Formula  Space group  Functional  Isochoric heat capacity (50 K) [J/(mol K)]  Isochoric heat capacity (100 K) [J/(mol K)]  Isochoric heat capacity (200 K) [J/(mol K)]  Isochoric heat capacity (298 K) [J/(mol K)]  Isochoric heat capacity (600 K) [J/(mol K)]  Isochoric heat capacity (1000 K) [J/(mol K)]  experiment
WO2  No. 136  r2SCAN+U  6.9  21.0  43.8  56.4  69.3  72.6  WO2 (P21/c): heat capacity = 56.1 J/(mol K) (298.15 K, evaluated compilation)
Cd4BeS5  I-4  r2SCAN meta-GGA  73  133  199  223  242  247  -
Au2O3  No. 43  r2SCAN meta-GGA  21.0  43.5  75.0  95.0  115.5  121.0  heat capacity = 114.01 J/(mol K) (298 K)
ZrV2O7  Pa-3  r2SCAN meta-GGA  39  88  151  184  226  240  -